DFT results

compound & space group & case & theory & result & experimental value \\
\hline
CrB-type tantalum monoboride & - & - & DFT (r2SCAN) & average volume per atom 11.2 Å³ per atom & volume 11.21 Å³/atom (diffraction) \\
BaRaH4 & #26 & - & rev-vdW-DF2 & formation energy from the elements -0.53 eV per atom & - \\
TiLaSbO6 & #149 & - & r2SCAN+rVV10 & ρ_calc 5.53 g cm⁻³; crystal binding energy relative to isolated atoms 6.12 eV per atom & - \\
SbFeO2F2 & #15 & +1% isotropic strain within the (100) plane & DFT (PBEsol) & maximum site-projected spin moment 3.719 Bohr magnetons; E_strain 0.653 meV per atom; avg. in-plane stress (+ = tension) 1.194 GPa & - \\
Pd2MgLu & #194 & - & DFT (r2SCAN) & ρ_calc 9.08 g cm⁻³; formation energy ΔEcp relative to the most competing phases 16 meV per atom; crystal binding energy relative to isolated atoms 4.38 eV per atom; N(EF) 0.43 per eV per atom & - \\
FeMnS2 & #49 & - & DFT (r2SCAN) & net magnetization 0.00 μB per atom & - \\
beta-tin Ge & I41/amd & - & DFT (PBEsol) & softest optical mode frequency at q = 0 (negative if unstable) 71.61 cm-1 & - \\
ordered Rb0.75K0.25Br & #221 & - & DFT (PBEsol) & average volume per atom 39.0 Å³ per atom & - \\
lanthanum oxyselenide & #139 & - & r2SCAN+rVV10 & ρ_calc 6.34 g cm⁻³; crystal binding energy relative to isolated atoms 6.80 eV per atom & - \\
double perovskite MoFeCa2O6 & - & - & DFT (r2SCAN) & largest site-resolved magnetic moment 3.72 Bohr magnetons; magnetization 0.41 T; spin polarization ratio at the Fermi energy (absolute value) 100 %; energy gain of the FM state over the most stable alternative spin configuration 37 meV per magnetic atom & ordered moment 4 μB (for Fe, neutron diffraction), saturation moment per atom 0.36 μB (B-site ordered monoclinic double perovskite, ceramic, 5 K, SQUID magnetometry) \\
ordered In0.5Al0.5N & #160 & -0.8% isotropic strain within the (0001) plane & DFT (PBEsol) & orientationally averaged effective hole mass (harmonic average) 0.336 m0; E_strain 1.843 meV per atom; avg. in-plane stress (+ = tension) -2.749 GPa & - \\
BeMgI4 & #82 & - & DFT-LDA & net magnetization 0.00 μB per atom & - \\